compound  symmetry  case  method  remark  magnetic moment [μB/atom]  measured
SnZrGe2  Imma  -  r²SCAN  -  0.00  -
Au6CuPd12  R-3  -  r²SCAN  -  0.12  -
Au2CuGeP2  Pc  -  r2SCAN+rVV10  -  0.00  -
SrK3F7  Cm  -  r²SCAN  -  0.00  -
Sc2AsTe  R-3m  -  r²SCAN  -  0.00  -
MnZrSe4  P2/m  -  r2SCAN+rVV10  -  0.00  -
SnCeLiCl6  P-31c  -  r2SCAN+U  -  0.11  -
Zn3Ti3C  Fd-3m  -  r²SCAN  -  0.14  -
ScCrRh4Al2  P4/mmm  -  r²SCAN  -  0.00  -
V2Cr3CsSe8  C2/m  -  r²SCAN  -  0.00  -
Ti2Co4InAl  P4/mmm  -  LDA  -  0.14  -
cubic perovskite lanthanum titanium trioxide  -  -  r²SCAN  -  0.00  LaTiO3 (phase not stated): saturation moment per atom = 0.0014 μB (polycrystal, 4.2 K, weak ferromagnet, approximate value)
Sn2Zn4Ba3  C2/m  -  r²SCAN  -  0.08  -
CrGeSbO6  P4_2nm  -  r2SCAN+U  -  0.00  -
Fe2CoRbBr8  P1  -  r2SCAN+U+rVV10  -  0.50  -
Ni2AcSb2  P4/nmm  -  r²SCAN  -  0.00  -
CrTe2 (chromium ditelluride)  Pa-3  -  r²SCAN  -  0.99  CrTe2 (P-3m1): saturation moment per atom = 0.5667 μB
MnP-type RhSb  -  -  r²SCAN  -  0.00  -
CeAu4Cd2  I4/mmm  -  r²SCAN  -  0.00  -
NpCu2Cs3Br9  C2/m  -  r2SCAN+rVV10  -  0.00  -
Os2ZrBa3O9  P6_3/mmc  -  r²SCAN  -  0.00  -
TaNpCe2N6  P2_1/c  -  r²SCAN  -  0.20  -
OsCdMg2O6  R3  -  r²SCAN  -  0.20  -
MnZr3Sc3Sb2  P-62m  3 GPa  r²SCAN  -  0.23  -
eriochalcite (H4CuO2Cl2)  -  5 GPa  HSE06+D3(BJ)  -  0.11  -
Sn4Pd2Ni  R-3m  -  r²SCAN  -  0.00  -
Na2PaTi2S6  C2/m  -  r²SCAN  -  0.00  -
BiOsBa2O6  R-3  under uniaxial strain of +0.75% in the [1-100] direction  rev-vdW-DF2  not the ground state  0.30  -
US4I  P-1  -  r2SCAN+rVV10  -  0.17  -
NbBiEu2O6  C2/m  -  r²SCAN  -  1.40  -
SnAu2Yb6Cs2Sb3  P4mm  -  r2SCAN+rVV10  the magnetic order is undecided  0.02  -
Ni4PdCr  F-43m  in the WPdNi4 lattice  MS-PBEl  -  0.95  -